Task: estimate the r2SCAN result for Ca$_{2}$ThS$_{3}$ (P$\bar{3}$m1, No. 164).
Answer: average volume per atom 23.0 Å3/atom

Task: estimate the r2SCAN+rVV10 result for Na$_{2}$PdP$_{2}$S$_{6}$ (C2/m, No. 12).
Answer: average volume per atom 22.1 Å3/atom

Q: What does vdW-DF-cx give for PbSnS2 (Pmc21)?
A: The average volume per atom is 24.6 Å3/atom.

Q: What does r2SCAN give for osmium monoboride (P$\bar{6}$m2, No. 187) (NSP calculation)?
A: The average volume per atom is 10.3 Å3/atom.

Task: estimate the PBE result for ordered PbTe$_{0.25}$S$_{0.75}$ (Pm$\bar{3}$m, No. 221).
Answer: average volume per atom 29.5 Å3/atom

Q: What does r2SCAN+rVV10 give for Hg$_{3}$Ta$_{2}$O$_{2}$F$_{8}$ (P1, No. 1)?
A: The average volume per atom is 16.2 Å3/atom.

Q: What does r2SCAN give for La$_{2}$Ni$_{12}$P$_{5}$ (P2$_{1}$/m, No. 11)?
A: The average volume per atom is 13.1 Å3/atom.

Task: estimate the r2SCAN result for Y$_{4}$Ni$_{2}$Zn$_{3}$ (P2/m, No. 10).
Answer: average volume per atom 20.5 Å3/atom

Task: estimate the r2SCAN result for BaCdSb$_{2}$ (I4/mmm, No. 139).
Answer: average volume per atom 32.5 Å3/atom

Q: What does PBEsol give for AlB2N2P (I-4m2) (-3.6% uniaxial strain along [100])?
A: The average volume per atom is 9.1 Å3/atom.

Task: estimate the PBE result for DyPdAl (P$\bar{6}$2m, No. 189).
Answer: average volume per atom 20.0 Å3/atom

Q: What does r2SCAN give for CrMoN$_{3}$ (P4/nmm, No. 129)?
A: The average volume per atom is 11.3 Å3/atom.

Q: What does r2SCANh give for lithium orthotitanate (P$\bar{4}$3m, No. 215)?
A: The average volume per atom is 9.4 Å3/atom.

Task: estimate the PET-OMAD-S (machine-learned potential) result for half-Heusler titanium cobalt antimonide (+1.2% isotropic strain within the (001) plane).
Answer: average volume per atom 16.7 Å3/atom

Task: estimate the r2SCAN+U result for Cs$_{4}$Mo$_{2}$O$_{7}$(O$_{2}$) (P1, No. 1).
Answer: average volume per atom 22.4 Å3/atom

Q: What does r2SCAN+U+rVV10 give for MgThI$_{5}$Br (P1, No. 1)?
A: The average volume per atom is 43.5 Å3/atom.

Q: What does GFN1-xTB (tight binding) give for cubic boron monoarsenide?
A: The average volume per atom is 13.1 Å3/atom.
Experiment gives it a volume of 13.63 Å³/atom (diffraction).

Task: estimate the r2SCAN0 result for strontium difluoride (P$\bar{6}$2m, No. 189).
Answer: average volume per atom 14.4 Å3/atom
Measurements on SrF2 (Fm-3m) find a volume of 16.26 Å³/atom (diffraction).

Task: estimate the r2SCAN result for Tm5CuSi2 (Cmcm).
Answer: average volume per atom 23.2 Å3/atom

Task: estimate the r2SCAN+rVV10 result for Cd(NO$_{3}$)Br (P2$_{1}$, No. 4).
Answer: average volume per atom 16.0 Å3/atom

Q: What does GFN1-xTB (tight binding) give for ordered Si$_{0.5}$Ge$_{0.25}$Sn$_{0.25}$ (P$\bar{4}$m2, No. 115) (-0.5% isotropic strain within the (001) plane)?
A: The average volume per atom is 24.8 Å3/atom.

Q: What does r2SCAN give for HgCoGeS$_{4}$ (I$\bar{4}$2m, No. 121)?
A: The average volume per atom is 22.3 Å3/atom.

Task: estimate the r2SCAN result for LuAu$_{2}$ (Fd$\bar{3}$m, No. 227).
Answer: average volume per atom 20.2 Å3/atom

Q: What does r2SCAN give for LiFe$_{2}$SbO$_{6}$ (Pmn2$_{1}$, No. 31)?
A: The average volume per atom is 10.7 Å3/atom.

Q: What does r2SCAN give for SrCu$_{2}$SiSe$_{4}$ (I222, No. 23)?
A: The average volume per atom is 23.6 Å3/atom.

Task: estimate the PET-MAD-S 1.6 (machine-learned potential) result for Sc$_{2}$InN$_{3}$ (Immm, No. 71).
Answer: average volume per atom 11.8 Å3/atom

Task: estimate the r2SCAN result for ScVWO$_{7}$ (R3m, No. 160).
Answer: average volume per atom 20.7 Å3/atom

Q: What does r2SCAN give for Cu$_{5}$O$_{2}$(SeO$_{3}$)$_{2}$Cl$_{2}$ (P$\bar{1}$, No. 2)?
A: The average volume per atom is 14.3 Å3/atom.
In experiments on Cu5O2(SeO3)2Cl2 (P21/c), the volume is 13.49 Å³/atom (diffraction).

Task: estimate the r2SCAN+rVV10 result for Rb3Pt3Sb2 (R-3m).
Answer: average volume per atom 28.0 Å3/atom

Q: What does r2SCAN give for KYS$_{2}$ (R$\bar{3}$m, No. 166)?
A: The average volume per atom is 25.9 Å3/atom.
When it is measured, the volume is 25.54 Å³/atom (293 K, diffraction).

Q: What does PBE give for CaSn (Cmcm)?
A: The average volume per atom is 30.9 Å3/atom.

Task: estimate the bond-order (force field) result for wurtzite gallium(III) arsenide (P6$_{3}$mc, No. 186) (-0.75% uniaxial deformation along [0001]).
Answer: average volume per atom 22.6 Å3/atom
When unstrained GaAs (F-43m) is measured, the volume is 22.59 Å³/atom (diffraction).